Calculated properties

compound & symmetry & case & measured & theory & remark & result \\
\hline
AgHf2TeO8 & Cmmm & temp. 300 K & - & DFT (r2SCAN) & - & median mean free path (MFP) of heat-conducting phonons 42 nm; v_median of heat-carrying phonons 2.9 km s⁻¹; κ-weighted median phonon relaxation time 12 ps \\
NaBa4CuO4(CO3)2 & I-42m & p-type conduction & - & HSE06 + spin-orbit coupling & - & Seebeck coefficient at 600 K and a carrier concentration of 1e+18 cm⁻³ 688 μV K⁻¹; Seebeck coefficient at 600 K and a carrier concentration of 1e+19 cm⁻³ 490 μV K⁻¹; Seebeck coefficient at 600 K and a carrier concentration of 1e+20 cm⁻³ 292 μV K⁻¹; Seebeck coefficient at 600 K and a carrier concentration of 1e+21 cm⁻³ 105 μV K⁻¹ \\
Ir2PdGa3 & P4/mmm & [100]–[001] shear strain: +4.5% & - & DFT-PBEsol & - & lowest zone-centre optic mode frequency (negative when imaginary) 48.26 cm⁻¹ \\
Y3Au2In & P4/mmm & - & - & SOGGA & - & density of states within about 0.4 eV of the Fermi energy 0.697 states/eV per atom \\
PdCrTeO6 & P4_2nm & - & - & DFT (r2SCAN) & - & magnetisation μ_0M 0.090 T; P(E_F) 30 % \\
RbLaTeCl2 & Cmcm & - & - & r²SCAN+rVV10 shifted to the HSE06 gap & - & calculated absorption edge offset above E_g 0.00 eV; absorption threshold for vertical transitions at α = 10 μm⁻¹ 3.65 eV; α_dir(589 nm) 5.6 per μm; ideal PCE at 0.5 μm absorber thickness (direct transitions only) 25.2 % \\
AuPbBi & F-43m & at the lattice parameters of AuSnBi & - & hybrid DFT (HSE06) & - & calculated band gap 0.00 eV \\
Gd3AlS6 & Cmc21 & (021) surface & - & DFT (r2SCAN) & - & specific surface energy 0.65 J/m^2 \\
CaTiSiO5 & C2/c & Ti on Ca's site & - & r²SCAN with HSE06 band edges & further charges may be stable & ε(1+/2+) − E_v 2.95 eV; E_c − ε(1+/2+) 1.74 eV; ε(0/1+) − E_v 4.68 eV; E_c − ε(0/1+) 0.00 eV \\
HfNi5 & Cmmm & (100) in-plane biaxial strain of -3% & - & DFT-PBEsol & - & lowest zone-centre optic mode frequency (negative when imaginary) 116.4 cm⁻¹ \\
Cr5B3 & I4/mcm & - & volume 9.91 Å³/atom (diffraction) & rVV10 & - & mean atomic volume 9.3 A^3/atom \\
C4H7Al3FN2O12P3 & P-1 & - & - & r²SCAN+rVV10 & - & Bader partial charge averaged over Al sites 2.61 e; Bader partial charge averaged over C sites 0.56 e; Bader partial charge averaged over P sites 3.93 e; Bader partial charge averaged over O sites -1.63 e; Bader partial charge averaged over N sites -1.34 e; Bader partial charge averaged over H sites 0.19 e \\
Ca4AsNSe & I4mm & - & - & r²SCAN + spin-orbit coupling & - & valence-band spin splitting Δ_v 0.00 meV; conduction-band spin splitting 0.00 meV \\
WOCl4 & I4 & - & - & PBE+D3 & D3 may have made this false; the highest polar mode's & long-wavelength transverse optical (TO) phonon frequency 791 cm⁻¹ \\
parakeldyshite (Na2ZrSi2O7) & P-1 & - & density 3.34 g/cm³ (triclinic, single crystal, X-ray density, X-ray diffraction) & DFT (r2SCAN) & - & rigidity modulus 38.6 GPa; tensile modulus 95.0 GPa; Poisson's ratio σ 0.23; crystallographic density D_x 3.40 g/cm³; bulk modulus B 44.7 GPa; universal anisotropy index A^U 5.8 \\
PbScInCl6 & P312 & - & - & r²SCAN+rVV10 shifted to the HSE06 gap & - & zero-frequency electronic refractive index 1.93; ε_∞ 3.74; refractive index at 589 nm 2.00; birefringence Δn at long wavelengths 0.055; optical birefringence at 589 nm 0.062; V-number 18 \\
Hg8Zn7VO16 & C2/m & - & - & r²SCANh & - & largest local moment 1.55 μ_B; magnetisation μ_0M 0.05 T \\
Y2ScGaO6 & R-3 & at the lattice parameters of Y2ScAlO6 & - & G0W0+BSE & - & E_b (lowest direct exciton) 0.777 eV; optical gap (lowest bright exciton) 6.399 eV; reflectivity at 589 nm 11.74 %; refractive index at 589 nm 2.042 \\
Sr4PBiS & I4mm & at 2 GPa & - & DFT-PBEsol & - & direction-averaged hole mass m_h (harmonic mean) 0.460 mₑ \\
monoclinic penkvilksite (Na2TiSi4O11·2H2O) & - & - & - & DFT (r2SCAN) & - & Bader partial charge averaged over Na sites 0.89 e; Bader partial charge averaged over Ti sites 2.46 e; Bader partial charge averaged over H sites 0.62 e; Bader partial charge averaged over Si sites 3.34 e; Bader partial charge averaged over O sites -1.55 e \\
Sc3Mg3CuGe2 & P-62m & - & - & DFT (r2SCAN) & - & elastic modulus c11 147 GPa; elastic modulus c12 32.9 GPa; elastic modulus c13 56.4 GPa; elastic modulus c33 123 GPa; elastic modulus c44 78.2 GPa \\
SrYb2O4 & Pnma & - & - & DFT (r2SCAN) & - & magnetisation μ_0M 0.24 T \\
Tl2ThTe3 & P21/m & (20-1) surface & - & r²SCAN+rVV10 & - & specific surface energy 0.26 J/m^2 \\
Li2InSbBr6 & R-3 & - & - & r²SCAN+rVV10 & - & Bader partial charge averaged over Li sites 0.91 e; Bader partial charge averaged over In sites 0.78 e; Bader partial charge averaged over Sb sites 1.42 e; Bader partial charge averaged over Br sites -0.67 e \\
Ge2SeS & Pmc2_1 & Nd incorporated on the Ge sublattice, Wyck. 2a, frac. coords. 0 0.11 0, most defect-favoring growth limit & - & r²SCAN+rVV10 with HSE06 band edges & - & formation energy ΔE_f with the Fermi level at the center of the bandgap 1.15 eV \\
Fd-3m Gd2Ti2O7(100) on Pnma BaBr2(100) & - & - & - & r²SCAN+rVV10 with HSE06 band edges & 4f levels left out & hole barrier from the film into the substrate 0.55 eV; electron barrier from the substrate into the film -0.15 eV \\
Rh4CuGa3 & Pmmm & - & - & DFT (r2SCAN) & - & Ga 4p PDOS per atom integrated over occupied states 2.1; occupied Ga 4p band center relative to the Fermi level -4.35 eV \\
NaIn4I5 & R-3m & - & - & PBEsol0 & - & mean atomic volume 39.0 A^3/atom \\
MnFeIrGa & F-43m & - & - & DFT (r2SCAN) & - & Fermi-level DOS projected onto Mn 3d orbitals (per eV per Mn atom) 0.32; Fermi-level DOS projected onto Fe 3d orbitals (per eV per Fe atom) 0.71; Fermi-level DOS projected onto Ir 5d orbitals (per eV per Ir atom) 0.39; Fermi-level DOS projected onto Ga 4s orbitals (per eV per Ga atom) 0.032; Fermi-level DOS projected onto Ga 4p orbitals (per eV per Ga atom) 0.23 \\
C13H11CuNO4 & Cc & - & - & r²SCAN+rVV10 & - & magnetisation μ_0M 0.042 T \\
Na in contact with Si (111) & - & - & Na on Si: Schottky barrier for electrons 0.43 eV (300 K, n-type) & r²SCAN with HSE06 band edges & - & φ_Bn 0.752 eV; φ_Bp 0.367 eV \\
L21 Co2MnAl (100) surface & - & outermost layer MnAl, subsurface 2 Co & - & DFT (r2SCAN) & - & vacuum work function 3.73 eV \\